Simulation summary

1. GaBP2 (P3m1), +2% biaxial strain in the (0001) plane: GGA-PBE cell volume per atom 16.7 Å^3/atom
2. mercury indium sulfide thiospinel: r²SCAN cell volume per atom 23.4 Å^3/atom; vs measured: volume = 22.57 Å³/atom (diffraction)
3. CrB-type niobium monoboride (Cmcm), +0.5% uniaxial strain along [010]: GGA-PBEsol cell volume per atom 11.3 Å^3/atom; vs measured: unstrained NbB (Cmcm): volume = 11.39 Å³/atom (diffraction)
4. Cu4 Nb1 Ti1 (F-43m): DFT-LDA cell volume per atom 12.8 Å^3/atom
5. Al2 B4 Hf1 Mg5 (P-6m2): GGA-PBEsol cell volume per atom 15.1 Å^3/atom
6. zinc-blende AlAs (F-43m), +2.25% uniaxial strain along [111]: GFN1-xTB (tight binding) cell volume per atom 21.9 Å^3/atom; vs measured: unstrained AlAs (F-43m): volume = 22.67 Å³/atom (diffraction)
7. Al2 B1 Sb3 (I-4m2): PET-OMat-S (machine-learned potential) cell volume per atom 26.1 Å^3/atom
8. potassium calcium fluoride (Pm-3m): GGA-PBEsol cell volume per atom 17.2 Å^3/atom
9. RbSb (P21/c): r2SCAN+rVV10 cell volume per atom 41.4 Å^3/atom; vs measured: volume = 41.24 Å³/atom (293 K, diffraction)
10. Au1 Sc1 Sn1 (P6_3/mmc): MACE-MPA-0 (machine-learned potential) cell volume per atom 20.9 Å^3/atom; vs measured: Au1 Sc1 Sn1 (F-43m): volume = 22.04 Å³/atom (diffraction)
11. Co3Se2S (Cmme): r²SCAN cell volume per atom 18.4 Å^3/atom
12. Au1 Ba1 Sb1 (P6_3/mmc): GGA-PBEsol cell volume per atom 30.0 Å^3/atom; vs measured: volume = 30.26 Å³/atom (293 K, diffraction)